Simulation summary

formula	symmetry	system	theory	calculated E_g [eV]	lab value
ordered LiBeSb0.5As0.5	No. 156	-	HSE	1.5	-
NaSnP	No. 186	-	HSE	1.1	optical gap = 0.95 eV (from a Tauc plot for an indirect gap, at an unstated temperature, by diffuse reflectance)
InGaI2	Amm2	-	HSE	1.7	-
KCuTe	No. 194	-	an optimally tuned hybrid with spin-orbit coupling	2.3	-
BaBeSi2O6	No. 4	-	HSE	7.1	-
Li2SrSnS4	No. 121	-	HSE	3.6	band gap = 3.1 eV (powder, optical absorption edge)
NaLiF2	Fd-3m	-	HSE	9.6	-
TaSbO5	No. 47	-	HSE03	2.0	-
BeGeN2	Pna21	-	r²SCAN	4.1	BeGeN2 (Pmc21): band gap = 4.9 eV (powder, diffuse reflectance)
TlScTe2	No. 194	-	HSE06 with spin-orbit coupling	0.2	-
Tl2Pt3Se4	No. 71	-	HSE	0.7	-
IrGeAs	Pmn21	-	HSE	0.3	-
L12 ScIn3	-	lattice parameters set to YIn3 values	vdW-DF-C09	0.0	-
K2IF2	No. 139	-	HSE	1.8	-
NaLi2AgSe2	Ibam	-	r²SCAN	2.6	-
BaCdO2	No. 123	-	r²SCAN	0.0	-
TiVSiGe	No. 35	-	rev-vdW-DF2	0.0	-
CaB2O3F2	No. 157	-	HSE	8.9	-
zinc-blende BP	F-43m	+3% biaxial strain in the (001) plane	WC	0.6	unstrained BP (adamantine, F-43m): band gap = 2.0 eV (300 K)
cubic BAs	F-43m	+2.4% uniaxial strain along [001]	HSE06@PBE	1.6	unstrained BAs (cubic (zinc blende), F-43m): band gap = 1.82 eV (single crystal, 300 K, UV-visible absorption)
LiBH3	No. 12	-	HSE	6.2	-
rock-salt KI	-	at p = 4 GPa	HSE06@PBE	5.4	KI (Fm-3m) at ambient pressure: band gap = 6.3 eV
rock-salt PbSe	Fm-3m	-	HSE	0.8	band gap = 0.27 eV (halite)
Li3As	No. 225	-	HSE06@PBE	1.8	-